DFT results

When Cl in No. 69 (at p = 2 GPa) is calculated with LDA, the V/N is 22.0 Å3/atom. When Cl (Cmce) at ambient pressure is measured, the volume is 29.12 Å³/atom (160 K, diffraction).

When Cu2O6SeTi in No. 2 is calculated with r²SCAN+rVV10, the V/N is 11.9 Å3/atom.

When ZrCrGaC in P3m1 is calculated with PBEsol, the V/N is 13.7 Å3/atom.

We ran r²SCAN+rVV10 on AuIKRb in No. 160 and found that its V/N is 41.8 Å3/atom.

When Sr2Ag3InSn4 in P-4m2 is calculated with r2SCAN, the V/N is 26.1 Å3/atom.

We ran r²SCAN+D3(BJ) on Al2Br2SSe in No. 2 and found that its V/N is 27.2 Å3/atom.

When GaPd4Y5 in No. 123 is calculated with r2SCAN, the V/N is 21.7 Å3/atom.

When black phosphorus (P) ([100] axis strained uniaxially by -0.75%) is calculated with LDA, the V/N is 17.7 Å3/atom. When unstrained P (Cmce) is measured, the volume is 19.03 Å³/atom (293 K, diffraction).

When Cl5Cs2Tl in No. 62 is calculated with r²SCAN+rVV10, the V/N is 32.0 Å3/atom. In experiments on it, the volume is 32.49 Å³/atom (diffraction).

We ran r²SCAN+rVV10 on Bi4As2S3 in P-3m1 and found that its V/N is 26.4 Å3/atom.

When ordered HgTe0.25S0.75 in No. 160 is calculated with r²SCAN+rVV10, the V/N is 27.7 Å3/atom.

When Mg4Sn3 in Immm is calculated with HSE06, the V/N is 23.4 Å3/atom.

We ran LDA on Al5As4Sb in Imm2 and found that its V/N is 23.6 Å3/atom.

We ran PBEsol on Fe2InSc in No. 225 and found that its V/N is 15.1 Å3/atom.

We ran SevenNet-0 (machine-learned potential) on InGa2AlAs4 in Pmm2 (+0.8% biaxial strain in the (100) plane) and found that its V/N is 25.3 Å3/atom.

We ran r2SCAN on As4Hf2Ni4Ti in No. 6 and found that its V/N is 15.4 Å3/atom.

We ran r²SCAN+rVV10 on C14H10N2NiO4S4 in No. 2 and found that its V/N is 10.9 Å3/atom. In experiments on it, the volume is 11.36 Å³/atom (150 K, diffraction).

When ordered W0.3125Mo0.6875 in No. 6 is calculated with r2SCAN, the V/N is 15.7 Å3/atom.

When BaSrYNbO6 in P222 is calculated with r2SCAN, the V/N is 14.7 Å3/atom.

We ran r2SCAN on SrIrIn3 in P21/m and found that its V/N is 24.9 Å3/atom.

When AlAs2Cu5PtRb in No. 156 is calculated with r2SCAN, the V/N is 17.6 Å3/atom.

We ran PBEsol on Al6Pd in No. 123 and found that its V/N is 16.8 Å3/atom.

We ran r²SCAN+rVV10 on ordered Rb0.5K1.5CuAs in No. 6 and found that its V/N is 27.9 Å3/atom.

We ran r²SCAN+rVV10 on Ba3SrIr in Cc and found that its V/N is 49.5 Å3/atom.

When Mn5Si3-type Si3Zr5 in No. 193 is calculated with r2SCAN, the V/N is 19.3 Å3/atom. Measurements on it find a volume of 18.71 Å³/atom (diffraction).

We ran r²SCAN+U on Mg30MnO32Y in No. 123 and found that its V/N is 9.6 Å3/atom.

We ran BLYP on RbCdSbBr3Cl3 in P1 (+1.6% uniaxial strain along [100]) and found that its V/N is 39.7 Å3/atom.

When CCdMnSc2 in No. 123 is calculated with SevenNet-l3i5 (machine-learned potential), the V/N is 16.5 Å3/atom.

We ran r²SCAN+U on delafossite CuO2Rh and found that its V/N is 11.7 Å3/atom. Measurements on it find a volume of 11.71 Å³/atom (diffraction).

When AgAuNiSn in No. 156 (at p = 2.5 GPa) is calculated with PBEsol, the V/N is 16.6 Å3/atom.

When Ti in No. 225 is calculated with PBEsol, the V/N is 16.6 Å3/atom. Measurements on Ti (P63/mmc) find a volume of 17.66 Å³/atom (diffraction).

We ran r2SCAN on K7LiPb8O12 in R3 and found that its V/N is 21.3 Å3/atom.